DFT results

compound & symmetry & case & theory & V/N [Å³ per atom] & measured \\
\hline
CsK2Sb & No. 225 & - & BEEF-vdW & 43.6 & - \\
F9Fe2Sc & No. 164 & - & r²SCAN+U & 15.0 & - \\
O4SnSr2 & No. 64 & - & TM & 15.0 & - \\
HgSeTe3Zn3 & No. 25 & - & r²SCAN+D3(BJ)-ATM & 28.1 & - \\
As3Ga2In2P & No. 25 & - & r2SCAN & 24.8 & - \\
In2N3Sc & No. 164 & -0.75% equibiaxial strain in (0001) & r2SCAN & 12.1 & - \\
AgSSbSe & No. 160 & - & HSE06 & 22.6 & - \\
La6P2SSe3 & No. 5 & - & PBEsol & 26.6 & - \\
O5V2 & No. 12 & - & r2SCAN & 13.1 & O5V2 (Pmmn): volume = 12.91 Å³/atom (diffraction) \\
Si4TaZr3 & No. 6 & - & LDA & 16.3 & - \\
scheelite-type F4LiSc & - & - & r2SCAN & 10.3 & - \\
Al7In6 & No. 166 & - & PET-MAD-S 1.6 (machine-learned potential) & 20.6 & - \\